DFT results

According to DFT (PBEsol), Mo2Co [Fm-3m] (at 4 GPa) has a length of lattice vector a of 5.639 Å, a ρ of 9.290 g/cm3, an average nearest-neighbor distance of 2.442 Å, a minimum first-shell coordination distance d_min of Co of 2.442 Å, a longest Co–X distance (X = first-shell neighbor) of 2.442 Å and a ΔV/V of -1.686 %.
At the r²SCAN+rVV10 level, CsGeIBr2 [Cmcm, #63] shows a hole effective mass in the heaviest direction of 0.22 m_e, a separation ΔE between the top valence band and the next lower band at the hole band edge of 1.18 eV, a closest approach in energy of the next band to the lowest conduction band in the vicinity of the CBM of 0.37 eV, a minimum splitting between the top two valence bands near the VBM of 1.11 eV, a magnitude of the exchange splitting of the conduction band edge of 0.00 eV and a splitting between the spin-up and spin-down valence band maxima of 0.00 eV.
According to HSE06 hybrid DFT, Rb2HfS3 [C2/m, #12] has a calculated energy band gap of 3.0 eV.
At the HSE06@PBE level, BeCdSeTe [Pmm2, #25] shows a calculated energy band gap of 1.8 eV.
According to r²SCAN, from the Fermi surface, ReGa2Al [P4_2/mnm, #136] has a mean plasma energy ħω_p of 1.82 eV.
According to r2SCAN meta-GGA, Ba3MgS4 [I-43m] has a ρ of 4.30 g/cm3 and an atomization energy per atom of 4.53 eV atom⁻¹.
According to r²SCAN+rVV10, Hf2Tl(001) [P4/nmm, #129] has an electron work function of 4.8 eV.
According to r2SCAN meta-GGA, GdHfRe4 [P6_3mc, #186] has an atomic volume of 18 Å^3/atom.
At the DFT (PBE) level, NiPt4Ga3 [Pbam, #55] shows a heat of formation of -0.5 eV atom⁻¹.
According to r²SCAN+rVV10, CaIn2Te4 [Cccm] has a m*_DOS,e of 0.40 m_e, an effective electron mass mn* in the direction of lowest mass of 0.21 m_e, a m*e along the heaviest axis of 0.49 m_e, an interband spacing to the next-higher band at the electron band edge of 1.01 eV, a DOS effective mass md* for holes of 0.89 m_e and an effective hole mass mh* along the direction of smallest mass of 0.36 m_e.
According to r2SCAN meta-GGA, ScVBO4 [Pnma, #62] has a highest magnetic moment on any atom of 2.08 μ_B, a magnetization of 0.00 T and a ferromagnetic stabilization energy relative to the lowest competing magnetic order of -168 meV per magnetic atom.
According to DFT-LDA, a sheet of Cd2PCl has a calculated energy band gap of 0.0 eV.
According to r²SCAN+D4, Bi2Se3 [C2/m] has a heat of formation of -0.4 eV atom⁻¹. In the lab, Bi2Se3 (R-3m) shows a formation enthalpy of -33.5 kcal/mol (298 K, high-temperature calorimetry).
According to r²SCAN, Na-doped SnSe (10^18.35 cm⁻³) grown at 700 °C with an anion share of 1 has a log10 of the free hole concentration p in cm⁻³ of 20.40, a decimal logarithm of the compensation charge density in cm⁻³ of 15.57, a log10 of the solubility limit in cm⁻³ of 20.67 and a supersaturation (μ − μ_sat) of -0.555 eV.
According to r²SCAN+rVV10, Li4SrAs2 [R-3m, #166] has an atomic volume of 19 Å^3/atom.
According to DFT (PBEsol), NbWAl6 [Cmmm, #65] has a bulk modulus of 144 GPa.
At the DFT (PBE) level, BeCl2 [P3_121, #152] shows an atomic volume of 22 Å^3/atom. In experiments on BeCl2 (Ibam), the volume is 22.58 Å³/atom (diffraction).
At the PBEsol, harmonic level, BaCo2Al9 [P6/mmm, #191] (element: Al) shows a lowest zone-centre optic phonon wavenumber calculated with PBEsol (negative when imaginary) of 72 cm-1, a highest Γ-point phonon frequency without LO-TO splitting (PBEsol) of 466 cm-1, a lowest cell-doubling zone-boundary phonon frequency from PBEsol (imaginary frequencies given as negative) of 53 cm-1, a PBEsol minimum phonon frequency ω_min (negative if imaginary, otherwise set to 0) of 0 cm-1, a maximum lattice vibrational frequency at the PBEsol level of 471 cm-1 and an average phonon wavenumber in GGA-PBEsol of 240 cm-1.
According to DFT-LDA, Nb2CN [P4/mmm, #123] (remark: doubtful) has an elastic tensor component C13 of 140.6 GPa.
At the DFT (PBE) level, Pr2BeSi2B3 [Cmmm, #65] (remark: 4f moments left out) shows a net spin moment of 0.0 Bohr magnetons per atom.
According to r2SCAN meta-GGA, In2Si2O7 [C2/m, #12] has a calculated Kane energy EP of the lowest direct interband transition of 1.10 eV.
At the r²SCAN+U level, TiVO3 [R3c, #161] shows a ρ of 4.69 g/cm3.
According to RPBE, ordered Sc0.5Al0.5N [P4/nmm, #129] has an atomic volume of 10 Å^3/atom.
At the MACE-MPA-0 (machine-learned potential) level, HfTiNbN3 [I4mm, #107] shows an elastic tensor component C44 of 74.13 GPa, a Poisson's ratio (Hill) of 0.321, an aggregate compressional wave velocity VP of 6.727 km s⁻¹, a polycrystalline transverse sound velocity of 3.458 km s⁻¹ and an elastic Debye temperature θD of 520.1 K.
At the r2SCAN meta-GGA level, KNa2S [P-3m1, #164] shows a ρ of 1.42 g/cm3, a decomposition energy (negative if stable) of 91 meV per atom, an atomization energy per atom of 2.37 eV atom⁻¹ and a density of states at the Fermi level of 0.22 per eV per atom.
According to r2SCAN meta-GGA, Ca7LaRu [Cmcm, #63] has a net spin moment of 0.1 Bohr magnetons per atom.
At the r2SCAN meta-GGA level, ZrRhP [F-43m, #216] shows a heat of formation of -1.2 eV atom⁻¹.
At the DFT (PBE) level, Tl2Sn2Se3 [R-3m] shows an atomic volume of 31 Å^3/atom.
At the r²SCAN+rVV10 level, NaCdPO4 [Fdd2, #43] shows a calculated Eg (direct) of 3.63 eV.
At the the study of a defect (r²SCAN, against HSE06's band edges, with one trapped carrier's self-interaction removed) level, a substitutional lithium impurity at the zinc site in Zn3S2Cl2 [Cm, #8] shows an E_form (mid-gap Fermi level, growth conditions favoring the defect) of -0.15 eV.
At the r2SCAN meta-GGA level, Na2BaSb4O8 [P-4, #81] shows a net spin moment of 0.0 Bohr magnetons per atom.
According to r²SCAN+U, LiBa2NiO4 [I-4] has a highest magnetic moment on any atom of 1.88 μ_B, a magnetization of 0.29 T and a ferromagnetic stabilization energy relative to the lowest competing magnetic order of 5 meV per magnetic atom.